Calculated properties

formula; space group; system; theory; remark; result; experiment
Ir2CoZn; P4mm, No. 99; -; PBEsol+DMFT; -; Sommerfeld constant 16.796 mJ/(mol K²); -
BaGaBi3; Pmn21, No. 31; -; r²SCAN+rVV10; -; "ΔE_hull 144 meV per atom; cohesive energy of the solid 2.95 eV atom⁻¹; density of states at the Fermi energy 0.51 per eV per atom; bare Sommerfeld coefficient 6.05 mJ/(mol K²); ρ 8.30 g/cm³; formation energy with SOC -0.379 eV atom⁻¹"; -
Mn4Al13Si4; F-43m, No. 216; -; r²SCAN; -; "50 K vibrational entropy 17 J/(mol K); 100 K vibrational entropy 103 J/(mol K); 200 K vibrational entropy 313 J/(mol K); 298 K vibrational entropy 483 J/(mol K); 600 K vibrational entropy 823 J/(mol K); 1000 K vibrational entropy 1084 J/(mol K)"; -
Sc4Ti2Sn3C3; C2/c; -; r²SCAN; -; "ΔE_hull 29 meV per atom; cohesive energy of the solid 5.64 eV atom⁻¹; density of states at the Fermi energy 0.33 per eV per atom; bare Sommerfeld coefficient 9.2 mJ/(mol K²); ρ 5.45 g/cm³; formation energy with SOC -0.797 eV atom⁻¹"; -
BaRhIrSn2; I-4m2, No. 119; -; PBEsol+DMFT; -; Sommerfeld constant 4.860 mJ/(mol K²); -
Sc3Rh2Ag; P4/mmm, No. 123; -; PBEsol+DMFT; -; Sommerfeld constant 7.794 mJ/(mol K²); -
α-SnSe; Pnma, No. 62; -; r²SCAN+rVV10; -; "50 K vibrational entropy 17.2 J/(mol K); 100 K vibrational entropy 40.2 J/(mol K); 200 K vibrational entropy 71.0 J/(mol K); 298 K vibrational entropy 90.0 J/(mol K); 600 K vibrational entropy 124.4 J/(mol K); 1000 K vibrational entropy 149.8 J/(mol K)"; standard entropy = 86.2 J/(mol K) (298 K)
Y2Ru3; Cmce; -; r²SCAN; -; "ΔE_hull 61 meV per atom; cohesive energy of the solid 5.68 eV atom⁻¹; density of states at the Fermi energy 0.59 per eV per atom; bare Sommerfeld coefficient 6.90 mJ/(mol K²); ρ 7.99 g/cm³"; -
MgRhZn; Imma, No. 74; using the MgAgZn cell parameters; PBEsol+DMFT; -; Sommerfeld constant 5.496 mJ/(mol K²); -
Zr4Co2In4Sn; P2/m, No. 10; -; r²SCAN+DMFT at 600 K with a fixed double counting; -; "smaller of the magnetic-ion shares of the valence and conduction band edge states in DMFT, taken as 0 when no gap exists or a wide band sets it 0.00 %; electronic heat capacity coefficient by DMFT 12 mJ/(mol K²)"; -
Mg3Cu8Ga; R3m, No. 160; -; r²SCAN; -; "ΔE_hull 46 meV per atom; cohesive energy of the solid 3.37 eV atom⁻¹; density of states at the Fermi energy 0.42 per eV per atom; bare Sommerfeld coefficient 11.9 mJ/(mol K²); ρ 6.56 g/cm³"; -
ordered PaTe0.5S0.5; R-3m, No. 166; -; r²SCAN; -; "ΔE_hull 38 meV per atom; cohesive energy of the solid 5.75 eV atom⁻¹; density of states at the Fermi energy 1.23 per eV per atom; bare Sommerfeld coefficient 5.78 mJ/(mol K²); ρ 10.41 g/cm³; formation energy with SOC -1.275 eV atom⁻¹"; -
U2RuC2; I4/mmm, No. 139; -; r²SCAN; -; "50 K vibrational entropy 15.5 J/(mol K); 100 K vibrational entropy 49.0 J/(mol K); 200 K vibrational entropy 103.0 J/(mol K); 298 K vibrational entropy 143.5 J/(mol K); 600 K vibrational entropy 223.5 J/(mol K); 1000 K vibrational entropy 285.5 J/(mol K)"; -
HgAs2S4; C2, No. 5; -; r²SCAN+rVV10, harmonic; relaxed again to a volume 9% smaller than its try's; "ratio of upper to lower edge energy of the lowest-energy phonon gap with the r2SCAN meta-GGA (taken as 1 if gapless) 1.2; phonon zero-point energy computed with the r2SCAN functional 35.3 meV per atom; vibrational entropy S_vib at 298 K (r2SCAN) 247.1 J/(mol K)"; -
GaNb2Te4; C2/m; -; r²SCAN+rVV10; -; "ΔE_hull 118 meV per atom; cohesive energy of the solid 4.24 eV atom⁻¹; density of states at the Fermi energy 0.37 per eV per atom; bare Sommerfeld coefficient 6.16 mJ/(mol K²); ρ 6.94 g/cm³; formation energy with SOC -0.434 eV atom⁻¹"; -
Ni2MnGa; I4/mmm, No. 139; -; r²SCAN; -; "density at room temperature 8.28 g/cm³; static bulk modulus B0 164 GPa; bulk modulus at 0 K 161 GPa; bulk modulus at room temperature 157 GPa; heat capacity at constant pressure (T = 300 K) 95.6 J/(mol K); gravimetric heat capacity (T = 300 K) 0.395 J g⁻¹ K⁻¹"; Ni2MnGa (Fm-3m): density = 8.13 g/cm³ (single crystal), bulk modulus = 133 GPa
ScMgPt5Si2; P4/mmm, No. 123; -; r²SCAN; -; "ΔE_hull 76 meV per atom; cohesive energy of the solid 5.75 eV atom⁻¹; density of states at the Fermi energy 0.42 per eV per atom; bare Sommerfeld coefficient 9.00 mJ/(mol K²); ρ 12.9 g/cm³; formation energy with SOC -0.897 eV atom⁻¹"; -
VGaO2; R-3m, No. 166; -; PBEsol+DMFT; -; Sommerfeld constant 12.944 mJ/(mol K²); -
ordered BaHf0.5Ti0.5O3; Fm-3m, No. 225; -; r²SCAN, harmonic; -; "ratio of upper to lower edge energy of the lowest-energy phonon gap with the r2SCAN meta-GGA (taken as 1 if gapless) 1.34; phonon zero-point energy computed with the r2SCAN functional 55.1 meV per atom; vibrational entropy S_vib at 298 K (r2SCAN) 116.5 J/(mol K)"; -
Pd5AgBi; P4/mmm; -; r²SCAN; -; "ΔE_hull 62 meV per atom; cohesive energy of the solid 3.78 eV atom⁻¹; density of states at the Fermi energy 0.55 per eV per atom; bare Sommerfeld coefficient 9.03 mJ/(mol K²); ρ 11.44 g/cm³; formation energy with SOC -0.092 eV atom⁻¹"; -
Mg5ZrRh6; Cmmm; -; r²SCAN; -; "ΔE_hull 0.0 meV per atom; cohesive energy of the solid 4.54 eV atom⁻¹; density of states at the Fermi energy 0.39 per eV per atom; bare Sommerfeld coefficient 11.0 mJ/(mol K²); ρ 7.56 g/cm³"; -
Ti3NbSb; P-1, No. 2; -; r²SCAN; -; "ΔE_hull 62 meV per atom; cohesive energy of the solid 4.90 eV atom⁻¹; density of states at the Fermi energy 0.70 per eV per atom; bare Sommerfeld coefficient 8.20 mJ/(mol K²); ρ 6.61 g/cm³; formation energy with SOC -0.291 eV atom⁻¹"; -
Ti6V2Mo; P-1, No. 2; -; r²SCAN; -; "ΔE_hull 43 meV per atom; cohesive energy of the solid 4.78 eV atom⁻¹; density of states at the Fermi energy 1.08 per eV per atom; bare Sommerfeld coefficient 22.95 mJ/(mol K²); ρ 5.48 g/cm³"; -
Co3NiS8; C2/m, No. 12; -; PBEsol+DMFT; -; Sommerfeld constant 17.93 mJ/(mol K²); -
FeCo7; Fm-3m, No. 225; -; r²SCAN, quasi-harmonic to first order, at constant pressure, with the electrons' part, if any; -; CP (r²SCAN, T = 300 K) 188.8 J/(mol K); -
Y3PdCd2; P-3m1, No. 164; -; PBEsol+DMFT; -; Sommerfeld constant 8.454 mJ/(mol K²); -
La2IrCu3; Fmmm, No. 69; -; r²SCAN; -; "ΔE_hull 35 meV per atom; cohesive energy of the solid 4.79 eV atom⁻¹; density of states at the Fermi energy 0.57 per eV per atom; bare Sommerfeld coefficient 7.98 mJ/(mol K²); ρ 8.77 g/cm³; formation energy with SOC -0.342 eV atom⁻¹"; -
Sr4AuN2; Cmcm, No. 63; -; r²SCAN+rVV10; -; "ΔE_hull 76 meV per atom; cohesive energy of the solid 3.70 eV atom⁻¹; density of states at the Fermi energy 0.35 per eV per atom; bare Sommerfeld coefficient 5.74 mJ/(mol K²); ρ 5.61 g/cm³; formation energy with SOC -0.668 eV atom⁻¹"; -
Ag5PS4Cl2; Amm2, No. 38; -; r²SCAN; -; "50 K vibrational entropy 114 J/(mol K); 100 K vibrational entropy 226 J/(mol K); 200 K vibrational entropy 384 J/(mol K); 298 K vibrational entropy 490 J/(mol K); 600 K vibrational entropy 690 J/(mol K); 1000 K vibrational entropy 841 J/(mol K)"; -
Sr2Mg2Ag15; R-3m, No. 166; -; r²SCAN; -; "ΔE_hull 35 meV per atom; cohesive energy of the solid 2.77 eV atom⁻¹; density of states at the Fermi energy 0.36 per eV per atom; bare Sommerfeld coefficient 16.0 mJ/(mol K²); ρ 7.93 g/cm³"; -
V3Mo3Al2; R32; -; r²SCAN; -; "ΔE_hull 15 meV per atom; cohesive energy of the solid 5.02 eV atom⁻¹; density of states at the Fermi energy 0.66 per eV per atom; bare Sommerfeld coefficient 12.48 mJ/(mol K²); ρ 7.15 g/cm³"; -
V3S2; I4/mmm, No. 139; -; PBEsol+DMFT; -; Sommerfeld constant 8.805 mJ/(mol K²); -